Calculated properties

With AM05, we obtain for Hf2Ir6C (space group Fm-3m) a computed band-gap energy of 0.0 eV. With DFT-HSE06, we obtain for AgCaSrSb (space group F4̄3m) a computed band-gap energy of 0.2 eV. With rev-vdW-DF2, we obtain for alpha-SnSe (space group Pnma) (+0.75% uniaxial strain along [001]) a computed band-gap energy of 0.5 eV. As measured, unstrained SnSe (orthorhombic (GeS-type, Pnma)) has a band gap of 0.99 eV (single crystal, 20 K, x-polarised optical absorption). With DFT-r2SCAN, we obtain for In₅Ag₂Mg₄ (space group P2/m) a computed band-gap energy of 0.0 eV. Calculations on Hf₂CdSrO₆ (space group P4₂/nmc) with DFT-HSE06 yield a computed band-gap energy of 4.8 eV. Calculations on Y₂CN₂O₂ (space group P3̄m1) (+4.5% shear strain between [11-20] and [1-100]) with optB88-vdW yield a computed band-gap energy of 3.9 eV. Calculations on Al₃Zr₂Hf₂ (space group P6/mmm) with DFT-HSE06 yield a computed band-gap energy of 0.0 eV. Calculations on SrCdBiF (space group P4/nmm) (-2% uniaxial strain along [110]) with DSH yield a computed band-gap energy of 1.0 eV. Calculations on CuNiZrTe3 (space group C2/m) with DFT-HSE06 yield a computed band-gap energy of 0.0 eV. Calculations on IrUGe (space group Pnma) with DFT-r2SCAN yield a computed band-gap energy of 0.0 eV. Experiment gives it a band gap of 0 eV (a metal, no gap). With HSE12s, we obtain for InCd₂CuSe₄ (space group I4̄2m) a computed band-gap energy of 1.2 eV. In experiments on InCd2CuSe4 (alloy, F-43m), the band gap is 1.05 eV. Calculations on Hf5Pt2Cu3In3Sn2 (space group R3m) with DFT-HSE06 yield a computed band-gap energy of 0.1 eV.